Sr2MnAlO5 (Ima2) by DFT-HSE06 -> maximum magnetic moment on an individual atom 3.26 Bohr magnetons, saturation magnetic polarisation J_s 0.00 T, energy advantage of parallel spin alignment over the best alternative arrangement -56 meV per magnetic atom
Ba2Mn3CoAs4 (C2/c) by DFT-r2SCAN -> maximum magnetic moment on an individual atom 3.86 Bohr magnetons, saturation magnetic polarisation J_s 0.00 T, absolute DOS spin polarization at E_F 0.0 %
LiNi3O4 (Immm) by r2SCAN+U -> maximum magnetic moment on an individual atom 1.66 Bohr magnetons, saturation magnetic polarisation J_s 0.17 T, absolute DOS spin polarization at E_F 100 %, energy advantage of parallel spin alignment over the best alternative arrangement -42 meV per magnetic atom
CrReO4F2 (P1) by r2SCAN+U -> maximum magnetic moment on an individual atom 2.31 Bohr magnetons, saturation magnetic polarisation J_s 0.00 T, energy advantage of parallel spin alignment over the best alternative arrangement -15 meV per magnetic atom
GeIrO4 (P-421m) by r2SCANh -> maximum magnetic moment on an individual atom 0.37 Bohr magnetons, saturation magnetic polarisation J_s 0.00 T, energy advantage of parallel spin alignment over the best alternative arrangement -31 meV per magnetic atom
KCuPdF6 (Pmmm) by DFT-r2SCAN -> maximum magnetic moment on an individual atom 0.88 Bohr magnetons, saturation magnetic polarisation J_s 0.00 T, absolute DOS spin polarization at E_F 94 %
PbMn2O6 (P-31m) by r2SCAN+U -> maximum magnetic moment on an individual atom 2.55 Bohr magnetons, saturation magnetic polarisation J_s 0.00 T, energy advantage of parallel spin alignment over the best alternative arrangement -1 meV per magnetic atom
CeIn4 (Imma) by DFT-PBE -> maximum magnetic moment on an individual atom 0.87 Bohr magnetons, saturation magnetic polarisation J_s 0.00 T, absolute DOS spin polarization at E_F 0.0 %, energy advantage of parallel spin alignment over the best alternative arrangement -7 meV per magnetic atom
Cs3Cu2(ClO4)Cl6 (Cm) by DFT-r2SCAN (remark: the magnetic order is undecided) -> maximum magnetic moment on an individual atom 0.59 Bohr magnetons, saturation magnetic polarisation J_s 0.06 T, energy advantage of parallel spin alignment over the best alternative arrangement 0.0 meV per magnetic atom
Zr3B4 (Immm) by DFT-r2SCAN -> maximum magnetic moment on an individual atom 0.05 Bohr magnetons, saturation magnetic polarisation J_s 0.03 T, absolute DOS spin polarization at E_F 30 %, energy advantage of parallel spin alignment over the best alternative arrangement 1 meV per magnetic atom
La2CoGe6 (Pm) by DFT-r2SCAN (remark: the magnetic order is undecided) -> maximum magnetic moment on an individual atom 0.84 Bohr magnetons, saturation magnetic polarisation J_s 0.00 T, absolute DOS spin polarization at E_F 0.0 %, energy advantage of parallel spin alignment over the best alternative arrangement -2 meV per magnetic atom
TiTcI2Cl6 (Cmmm) by r2SCAN+rVV10 -> maximum magnetic moment on an individual atom 1.88 Bohr magnetons, saturation magnetic polarisation J_s 0.00 T, energy advantage of parallel spin alignment over the best alternative arrangement -23 meV per magnetic atom
La3LuSb2 (P-4m2) by DFT-r2SCAN (remark: the magnetic order is undecided) -> maximum magnetic moment on an individual atom 0.14 Bohr magnetons, saturation magnetic polarisation J_s 0.01 T, absolute DOS spin polarization at E_F 5 %, energy advantage of parallel spin alignment over the best alternative arrangement 3 meV per magnetic atom
NaMoN2 (R3m) by DFT-r2SCAN (remark: the magnetic order is undecided) -> maximum magnetic moment on an individual atom 0.21 Bohr magnetons, saturation magnetic polarisation J_s 0.13 T, absolute DOS spin polarization at E_F 50 %, energy advantage of parallel spin alignment over the best alternative arrangement 0.0 meV per magnetic atom
GeReO4 (P2/c) by DFT-r2SCAN -> maximum magnetic moment on an individual atom 0.65 Bohr magnetons, saturation magnetic polarisation J_s 0.00 T, energy advantage of parallel spin alignment over the best alternative arrangement -127 meV per magnetic atom
NbMoI8 (Ccc2) by r2SCAN+rVV10 -> maximum magnetic moment on an individual atom 2.08 Bohr magnetons, saturation magnetic polarisation J_s 0.09 T, energy advantage of parallel spin alignment over the best alternative arrangement 14 meV per magnetic atom
UCo3B2 (P6/mmm) by DFT-r2SCAN -> maximum magnetic moment on an individual atom 1.69 Bohr magnetons, saturation magnetic polarisation J_s 0.30 T, absolute DOS spin polarization at E_F 17 %, energy advantage of parallel spin alignment over the best alternative arrangement 32 meV per magnetic atom
KLaRu2O6 (Imm2) by DFT-r2SCAN -> maximum magnetic moment on an individual atom 1.10 Bohr magnetons, saturation magnetic polarisation J_s 0.38 T, absolute DOS spin polarization at E_F 100 %, energy advantage of parallel spin alignment over the best alternative arrangement 74 meV per magnetic atom
LiReO3 (R3c) by DFT-r2SCAN -> maximum magnetic moment on an individual atom 0.64 Bohr magnetons, saturation magnetic polarisation J_s 0.00 T, absolute DOS spin polarization at E_F 0.0 %, energy advantage of parallel spin alignment over the best alternative arrangement -39 meV per magnetic atom
Cd2Ni3F15 (R3) by r2SCAN+U -> maximum magnetic moment on an individual atom 2.15 Bohr magnetons, saturation magnetic polarisation J_s 0.14 T
Ca4FeO5 (C2/m) by r2SCAN+U -> maximum magnetic moment on an individual atom 3.48 Bohr magnetons, saturation magnetic polarisation J_s 0.00 T, energy advantage of parallel spin alignment over the best alternative arrangement -15 meV per magnetic atom
Eu2CuAl4Ge2 (I4/mmm) by DFT-r2SCAN -> maximum magnetic moment on an individual atom 6.89 Bohr magnetons, saturation magnetic polarisation J_s 0.00 T, absolute DOS spin polarization at E_F 0.0 %, energy advantage of parallel spin alignment over the best alternative arrangement -8 meV per magnetic atom
KCu2F6 (Ima2) by DFT-r2SCAN -> maximum magnetic moment on an individual atom 0.98 Bohr magnetons, saturation magnetic polarisation J_s 0.00 T, absolute DOS spin polarization at E_F 4 %, energy advantage of parallel spin alignment over the best alternative arrangement -53 meV per magnetic atom
CeCo4B4 (P42/nmc) by DFT-r2SCAN -> maximum magnetic moment on an individual atom 0.81 Bohr magnetons, saturation magnetic polarisation J_s 0.00 T, absolute DOS spin polarization at E_F 0.0 %, energy advantage of parallel spin alignment over the best alternative arrangement -12 meV per magnetic atom
Li5V3O8 (C2/c) by r2SCAN+U (remark: the magnetic order is undecided) -> maximum magnetic moment on an individual atom 1.35 Bohr magnetons, saturation magnetic polarisation J_s 0.00 T, energy advantage of parallel spin alignment over the best alternative arrangement -16 meV per magnetic atom
Mn3As2 (P42/nmc) by r2SCAN+rVV10 -> maximum magnetic moment on an individual atom 4.20 Bohr magnetons, saturation magnetic polarisation J_s 0.00 T, energy advantage of parallel spin alignment over the best alternative arrangement -385.5 meV per magnetic atom; vs experiment: Mn3As2 (C2/m): ordered moment 4.48 μB (for Mn, give or take 0.13, the largest of four Mn sites, at 3 K, by neutron diffraction, on a powder), net moment 0.198 μB/atom (in a field of 10 kOe, at a low temperature, by magnetometry, on a powder)
Sr2MnGe2O6N (P-421m) by DFT-r2SCAN -> maximum magnetic moment on an individual atom 3.11 Bohr magnetons, saturation magnetic polarisation J_s 0.00 T, energy advantage of parallel spin alignment over the best alternative arrangement -9 meV per magnetic atom
CrTiSbO6 (P42nm) by DFT-r2SCAN -> maximum magnetic moment on an individual atom 2.40 Bohr magnetons, saturation magnetic polarisation J_s 0.00 T, energy advantage of parallel spin alignment over the best alternative arrangement -5 meV per magnetic atom
W5CrP2 (P-4m2) by DFT-r2SCAN -> maximum magnetic moment on an individual atom 1.51 Bohr magnetons, saturation magnetic polarisation J_s 0.00 T, absolute DOS spin polarization at E_F 0.0 %, energy advantage of parallel spin alignment over the best alternative arrangement -17 meV per magnetic atom
Gd3CuS5 (Cmc21) by DFT-PBE -> maximum magnetic moment on an individual atom 6.89 Bohr magnetons, saturation magnetic polarisation J_s 0.43 T, absolute DOS spin polarization at E_F 75 %, energy advantage of parallel spin alignment over the best alternative arrangement -5 meV per magnetic atom
Mn2GeO4 (Pbam) by r2SCAN+U+rVV10 -> maximum magnetic moment on an individual atom 4.17 Bohr magnetons, saturation magnetic polarisation J_s 0.00 T, energy advantage of parallel spin alignment over the best alternative arrangement -79 meV per magnetic atom
Li3NiFe2F12 (I41md) by r2SCAN+U -> maximum magnetic moment on an individual atom 4.04 Bohr magnetons, saturation magnetic polarisation J_s 0.06 T, energy advantage of parallel spin alignment over the best alternative arrangement -29.7 meV per magnetic atom